Q: What does r2SCAN give for tetragonal MnZnAl [I4mm]?
A: The calculated energy gap is 0.0 eV.

Q: What does r²SCAN+rVV10 give for cubic CsPbCl₃?
A: The ρ_calc is 4.16 g cm⁻³, the decomposition energy (negative if stable) is 27 meV/atom and the crystal binding energy relative to isolated atoms is 3.37 eV per atom.
Experimentally, CsPbCl3 (Pm-3m) has a density of 4.168 g/cm³ (cubic perovskite, 323 K, X-ray).

Task: estimate the PBEsol result for tetragonal ZrTaB₂ [P4/mmm] (on the lattice of ZrTaC2).
Answer: density of states within about 0.2 eV of the Fermi energy 0.283 states/eV per atom, ⟨vF⟩ 8.267 10⁵ m/s, unscreened plasma energy averaged over polarisation directions 6.722 eV, ωp (basal plane) 6.704 eV, ωp ∥ c 6.758 eV and directionally averaged resistivity–mean free path product 9.264 10⁻¹⁶ Ω m²

Q: What does PBE0@PBE give for cubic Zn₄TeSe₃ [P-43m]?
A: The calculated energy gap is 2.7 eV.

Task: estimate the PBEsol result for trigonal AlNbC₂ [P3m1].
Answer: min. optical phonon freq. at Γ (imag. as negative) 224.1 1/cm, basal-plane ρe-ph at 300 K 75.74 μΩ-cm, c-axis electron-phonon resistivity at 300 K 44.99 μΩ-cm and electron mean free path at 300 K 7.123 nm

Task: estimate the PBEsol result for Ge substituting for As (site 3 of 7) in In3GaAl3As7 [Cm] (1 in 21) (remark: doubtful).
Answer: substitutional energy 1.2 eV

Q: What does PBE give for monoclinic LaB₃O₆ [P2₁]?
A: The modulus of elasticity in shear is 99 GPa and the E is 240 GPa.

Task: estimate the perturbation theory (r²SCAN) result for orthorhombic Ca₂GeO₄ [Pnma].
Answer: ε∞ (AMSET input) 3.0

Q: What does PBE+D3(BJ) give for rhombohedral InLiH₂F₂ [R3m]?
A: The hole eff. mass (directional harmonic avg.) is 0.850 m₀.

Task: estimate the r2SCAN result for Cu3SnS4 [I-42m].
Answer: E_f -0.4 eV per atom

Task: estimate the HSE06@PBE result for trigonal GaAl₂P₃ [P3m1].
Answer: calculated lowest direct band-gap energy E_dir 2.979 eV

Q: What does PBE give for rocksalt ZrC?
A: The atomic volume is 13 Å³ per atom.
Experimentally, it has a volume of 12.98 Å³/atom (298 K, diffraction).

Task: estimate the r2SCAN result for Na3AlP2 [Ibam] (remark: without LO-TO splitting).
Answer: highest phonon wavenumber at q = 0 (without LO–TO splitting) 409 1/cm

Q: What does HSE06, with the vacuum from r²SCAN+rVV10 give for a (01-12)-oriented surface of rhombohedral UTeO₆ [R-3]?
A: The E_vac − E_VBM (HSE06) is 9.73 eV and the electron affinity χ of the lowest-energy surface calculated with HSE06 is 6.50 eV.

Task: estimate the r2SCAN result for orthorhombic BaMg₂RhH₈ [Pmmm].
Answer: atomic volume 11 Å³ per atom

Task: estimate the PBEsol result for tetragonal Ga₂S₂Te [I4₁md] (-1.2% biaxial strain in the (001) plane) (remark: doubtful).
Answer: hole eff. mass (directional harmonic avg.) 0.467 m₀

Q: What does r²SCAN+rVV10 give for tetragonal Ti₃Ag₇Ga₂ [P4/mmm] (remark: the magnetic order is undecided)?
A: The net magnetization is 0.0 μB per atom.

Task: estimate the WC result for NaCl-type SrTe (-1.2% biaxial strain in the (110) plane).
Answer: hole eff. mass (directional harmonic avg.) 0.325 m₀

Q: What does PET-OMAD-S (machine-learned potential) give for rhombohedral NbV₂B₆ [R-3m]?
A: The aggregate shear-wave velocity VS is 5.880 km s⁻¹ and the θD from elastic constants is 956.5 K.

Q: What does r²SCAN+U+rVV10 give for orthorhombic K₃Fe₈F₂₄ [Cmmm] (remark: the magnetic order is undecided)?
A: The site magnetic moment (max.) is 4.06 Bohr magnetons, the volume magnetization μ0M is 0.00 T, the magnitude of the spin polarization at the Fermi level is 0.0 % and the energy advantage of parallel spin alignment over the best alternative arrangement is -49 meV per magnetic atom.

Q: What does optB88-vdW give for cubic ZrIr₃ [Pm-3m] (on the lattice of TaIr3)?
A: The calculated energy gap is 0.0 eV.

Q: What does HSE06 give for monoclinic WO(P₂O₇) [C2/m]?
A: The calculated energy gap is 3.6 eV.

Q: What does PET-OMAD-S (machine-learned potential) give for cubic LaZn [Pm-3m]?
A: The second-order elastic constant C11 is 45.09 GPa, the second-order elastic constant C12 is 53.07 GPa and the second-order elastic constant C44 is 29.65 GPa.

Q: What does PBEsol give for BaCu2S2 [I4/mmm] (-1.5% biaxial strain in the (001) plane)?
A: The min. optical phonon freq. at Γ (imag. as negative) is 79.25 1/cm, the orientation-averaged phonon thermal conductivity at 300 K is 2.145 W/(m·K), the phonon thermal conductivity perpendicular to the c-axis at 300 K is 2.314 W/(m·K), the lattice contribution to the c-axis thermal conductivity at 300 K is 1.808 W/(m·K) and the mean κ_lat of the monoisotopic crystal at T = 300 K is 2.157 W/(m·K).
Measurements on unstrained BaCu2S2 (I4/mmm) find a thermal conductivity of 0.86 W/(m K) (polycrystal, 295 K, laser flash).